| Compound | Symmetry | Case | measured | Method | Remark | Theoretical E<sub>gap</sub> [eV] |
|---|---|---|---|---|---|---|
| Ir<sub>3</sub>Zn | P6<sub>3</sub>/mmc | - | - | DFT-r2SCAN | - | 0.00 |
| argutite (GeO<sub>2</sub>) | - | -3.6% biaxial strain in the (001) plane, other dimensions held | unstrained GeO2 (rutile, P42/mnm): band gap = 4.68 eV | SCAN | - | 3.17 |
| Mg<sub>6</sub>SbAs<sub>3</sub> | Cm | - | - | HSE06@PBE | - | 1.17 |
| B4 MgSe | - | +2% biaxial strain in the (0001) plane | unstrained MgSe (zinc blende, F-43m): band gap = 4.05 eV (300 K) | PBE0@PBE | - | 4.00 |
| TiCu<sub>2</sub>P<sub>2</sub> | P-3m1 | - | - | DFT-r2SCAN | - | 0.00 |
| Ba4SbI5 | Immm | - | - | r²SCAN+rVV10 | - | 1.57 |
| L12 ZrIr3 | Pm-3m | - | - | PW91 | - | 0.00 |
| tetragonal Cl6Cs2CuH | I4/mmm | - | - | r²SCANh | - | 1.74 |
| AlTiCN | P3m1 | - | - | optB86b-vdW | doubtful: the gap is so narrow that the bands may be crossed or inverted | 0.06 |
| NaScCl<sub>4</sub> | P2/m | - | - | HSE06+D3 | - | 4.70 |
| Ba<sub>2</sub>PtH<sub>6</sub> | I4/mmm | - | - | DFT-r2SCAN | - | 1.50 |
| MgHgSe<sub>2</sub> | P-4m2 | - | - | GLLB-SC | - | 1.60 |
| 4H-SiC | - | - | band gap = 3.26 eV (4H, 300 K) | HSE06@PBE | - | 3.17 |
| YHg | Pm-3m | - | - | DFT-r2SCAN | - | 0.00 |
| LiZnP | F-43m | -1.5% uniaxial strain along [111] | unstrained LiZnP (F-43m): band gap = 2.04 eV (direct) | GW (G0W0@PBE) | - | 1.72 |
| ABW-type RbAlSiO<sub>4</sub> | - | - | - | DFT-HSE06 | - | 6.25 |
| wurtzite AlN | P63mc | - | band gap = 6.2 eV (2H, 300 K) | PBE0 | - | 6.28 |
| monoclinic ErNbO4 | No. 15 | - | - | GW (G0W0@r²SCAN) | 4f levels left out | 5.76 |
| CsNa<sub>2</sub>PS<sub>4</sub> | Pmn2<sub>1</sub> | - | - | DD-RSH-CAM with spin-orbit coupling | - | 5.21 |
| GeSi3 | Fmm2 | +1% uniaxial strain along [100] | - | DFT-r2SCAN | - | 0.35 |
| Ga<sub>2</sub>Al<sub>2</sub>N<sub>3</sub>Sb | Pm | -2.25% biaxial strain in the (001) plane | - | DFT-PBEsol | - | 0.00 |
| rosiaite-type SrSb<sub>2</sub>O<sub>6</sub> | - | - | band gap = 5.0 eV (powder, optical) | DFT-HSE06 | - | 4.83 |
| wurtzite ZnS | P63mc | - | band gap = 3.91 eV (2H, 2 K, gap at Gamma) | DFT-PBEsol | - | 2.16 |
| Cu<sub>2</sub>CdSiSe<sub>4</sub> | Pmn2<sub>1</sub> | - | - | DFT-HSE06 | - | 1.57 |
| BeZnS<sub>2</sub> | P-4m2 | +1% uniaxial strain along [100] | - | r²SCAN0 | - | 5.03 |
| PdICl | Pca21 | - | - | DFT-HSE06 | - | 1.25 |
| BeHgZnTe3 | P3m1 | - | - | DFT-r2SCAN | - | 0.98 |
| CdZnS<sub>2</sub> | Pm | - | - | PBE0@PBE | - | 3.17 |
| La3Al | Pm-3m | - | band gap = 0 eV (a metal, no gap) | DFT-PBEsol | - | 0.00 |
| Cu<sub>2</sub>IBr | P-4m2 | - | - | GFN1-xTB (tight binding) | - | 2.35 |
| NaAg3O2 | Ibam | - | - | DFT-HSE06 | - | 1.79 |
| Ir<sub>2</sub>Se<sub>2</sub>BrCl | Pmc2<sub>1</sub> | - | - | DFT-HSE06 | - | 2.41 |